Calculated properties

Formula & Symmetry & experiment & Method & Remark & Bulk modulus B [GPa] \\
\hline
La$_{4}$GeTe$_{3}$ & I4/mmm, #139 & - & r²SCAN+rVV10 & - & 60 \\
Rh$_{3}$Zn$_{2}$Sb & P$\bar{3}$m1, #164 & - & PET-OMat-S (machine-learned potential) & - & 160 \\
RuSn & Pm$\bar{3}$m, #221 & - & r²SCAN & - & 192 \\
TiNbN & P4/nmm, #129 & - & HSE & - & 241 \\
perovskite YTiO3 & Pnma & bulk modulus = 163 GPa (orthorhombic perovskite (GdFeO3 type), 295 K, synchrotron powder XRD in diamond-anvil cell) & r²SCAN & - & 194 \\
RbKAgP & P2$_{1}$/m, #11 & - & PET-MAD-S 1.6 (machine-learned potential) & - & 24 \\
Y$_{2}$Zn$_{17}$ & R$\bar{3}$m, #166 & - & r²SCAN & - & 95 \\
MnGaAl2 & I4/mmm & - & HSE & doubtful & 70 \\